{"compound": "K2Cd(O2)(SeO4)2", "space_group": "P-1", "method": "r2SCAN shifted to the HSE06 gap", "index of refraction at 589 nm for light polarized 37° from the c-axis": 1.61, "principal refractive index at 589 nm (58° from a)": 1.62, "principal refractive index at 589 nm (36° from a)": 1.67}
{"compound": "K2RuBr4Cl2", "space_group": "C2/m", "method": "r2SCAN+rVV10 shifted to the HSE06 gap", "index of refraction at 589 nm for light polarized 16° from the c-axis": 2.22, "refractive index n along [010] at λ = 589 nm": 2.26, "principal refractive index at 589 nm (23° from a)": 2.36}
{"compound": "C17H16N4O2", "space_group": "P-1", "method": "r2SCAN+rVV10 shifted to the HSE06 gap", "principal refractive index at 589 nm (44° from a)": 1.65, "index of refraction at 589 nm for light polarized 43° from the c-axis": 1.81, "refractive index n at 36° from [010] (λ = 589 nm)": 1.92}
{"compound": "Bi(TeO3)F", "space_group": "Pca2_1", "method": "r2SCAN shifted to the HSE06 gap", "index of refraction for a-polarized light (589 nm)": 2.22, "refractive index n along [010] at λ = 589 nm": 2.22, "refractive index along the c axis at 589 nm": 2.13}
{"compound": "C12H4Cl4S4", "space_group": "P2_1/c", "method": "r2SCAN+rVV10 shifted to the HSE06 gap", "principal refractive index at 589 nm (22° from a)": 1.78, "refractive index n along [010] at λ = 589 nm": 2.24, "index of refraction at 589 nm for light polarized 26° from the c-axis": 2.27}
{"compound": "Rb2In4O7", "space_group": "P-31m", "method": "r2SCAN shifted to the HSE06 gap", "refractive index at 589 nm (E ⊥ c)": 1.98, "refractive index along the c axis at 589 nm": 1.92}
{"compound": "TlSrMnCl6", "space_group": "P-3", "method": "r2SCAN+U+rVV10 shifted to the HSE06 gap", "refractive index at 589 nm (E ⊥ c)": 1.88, "refractive index along the c axis at 589 nm": 1.61}
{"compound": "Li2MoO3(TeO3)", "space_group": "P2_1/c", "method": "r2SCAN shifted to the HSE06 gap", "refractive index n along [010] at λ = 589 nm": 2.04, "index of refraction at 589 nm for light polarized 52° from the c-axis": 2.14, "principal refractive index at 589 nm (17° from a)": 2.25}
{"compound": "KZnSF", "space_group": "P63mc", "method": "r2SCAN shifted to the HSE06 gap", "refractive index at 589 nm (E ⊥ c)": 1.98, "refractive index along the c axis at 589 nm": 1.73}
{"compound": "LiCuMnO4", "space_group": "Imma", "method": "r2SCAN+U shifted to the HSE06 gap", "index of refraction for a-polarized light (589 nm)": 2.75, "refractive index n along [010] at λ = 589 nm": 2.78, "refractive index along the c axis at 589 nm": 2.78}
{"compound": "CuAl2AsSe2", "space_group": "I-4m2", "method": "r2SCAN shifted to the HSE06 gap", "refractive index at 589 nm (E ⊥ c)": 2.77, "refractive index along the c axis at 589 nm": 2.89}
{"compound": "K2RuF5", "space_group": "C2/m", "method": "r2SCAN shifted to the HSE06 gap", "principal refractive index at 589 nm (50° from a)": 1.55, "index of refraction at 589 nm for light polarized 22° from the c-axis": 1.57, "refractive index n along [010] at λ = 589 nm": 1.57}
{"compound": "BaTiS3", "space_group": "Pnma", "method": "r2SCAN shifted to the HSE06 gap", "index of refraction for a-polarized light (589 nm)": 3.85, "refractive index n along [010] at λ = 589 nm": 3.91, "refractive index along the c axis at 589 nm": 3.84, "experimental value": "BaTiS3 (P63/mmc): refractive index = 2.61 (in the basal plane, polarised FTIR with ellipsometry), refractive index = 3.37 (along c, polarised FTIR with ellipsometry)"}
{"compound": "BaCaOsO6", "space_group": "P312", "method": "r2SCAN shifted to the HSE06 gap", "refractive index at 589 nm (E ⊥ c)": 2.52, "refractive index along the c axis at 589 nm": 2.49}
{"compound": "CePO4", "space_group": "P6222", "method": "r2SCAN+U shifted to the HSE06 gap", "refractive index at 589 nm (E ⊥ c)": 1.60, "refractive index along the c axis at 589 nm": 1.64, "experimental value": "CePO4 (monazite, P21/c): refractive index = 1.795 (at 589 nm), refractive index = 1.8 (at 589 nm, single rounded value)"}
{"compound": "C21H14BrNO", "space_group": "P-1", "method": "r2SCAN+rVV10 shifted to the HSE06 gap", "principal refractive index at 589 nm (23° from a)": 1.60, "index of refraction at 589 nm for light polarized 21° from the c-axis": 2.38, "refractive index n at 5° from [010] (λ = 589 nm)": 2.69}
{"compound": "MgHfN2", "space_group": "Pnma", "method": "r2SCAN shifted to the HSE06 gap", "index of refraction for a-polarized light (589 nm)": 2.43, "refractive index n along [010] at λ = 589 nm": 2.56, "refractive index along the c axis at 589 nm": 2.42}
{"compound": "RbMg4Bi2As", "space_group": "P4/mmm", "method": "r2SCAN+rVV10 shifted to the HSE06 gap", "refractive index at 589 nm (E ⊥ c)": 3.61, "refractive index along the c axis at 589 nm": 3.55}
{"compound": "Rb2SiAs2", "space_group": "Ibam", "method": "r2SCAN+rVV10 shifted to the HSE06 gap", "index of refraction for a-polarized light (589 nm)": 2.54, "refractive index n along [010] at λ = 589 nm": 2.65, "refractive index along the c axis at 589 nm": 3.10}
{"compound": "BaPdSeO6", "space_group": "P312", "method": "r2SCAN shifted to the HSE06 gap", "refractive index at 589 nm (E ⊥ c)": 2.36, "refractive index along the c axis at 589 nm": 2.07}
{"compound": "K3NaPb2O6", "space_group": "C2/m", "method": "r2SCAN shifted to the HSE06 gap", "RI (λ = 589 nm, ⊥ ab plane)": 2.01, "refractive index n along [010] at λ = 589 nm": 2.11, "index of refraction for a-polarized light (589 nm)": 2.11}
{"compound": "Rb2LiVBr6", "space_group": "C2/m", "method": "r2SCAN+U+rVV10 shifted to the HSE06 gap", "principal refractive index at 589 nm (38° from a)": 1.89, "refractive index n at 13° from [010] (λ = 589 nm)": 1.92, "index of refraction at 589 nm for light polarized 36° from the c-axis": 1.93}
{"compound": "K3NaHf2Se6", "space_group": "C2/m", "method": "r2SCAN+rVV10 shifted to the HSE06 gap", "RI (λ = 589 nm, ⊥ ab plane)": 2.49, "refractive index n along [010] at λ = 589 nm": 2.71, "index of refraction for a-polarized light (589 nm)": 2.74}
{"compound": "PbUO2(SeO3)2", "space_group": "Pmc2_1", "method": "r2SCAN shifted to the HSE06 gap", "index of refraction for a-polarized light (589 nm)": 2.05, "refractive index n along [010] at λ = 589 nm": 1.91, "refractive index along the c axis at 589 nm": 2.04}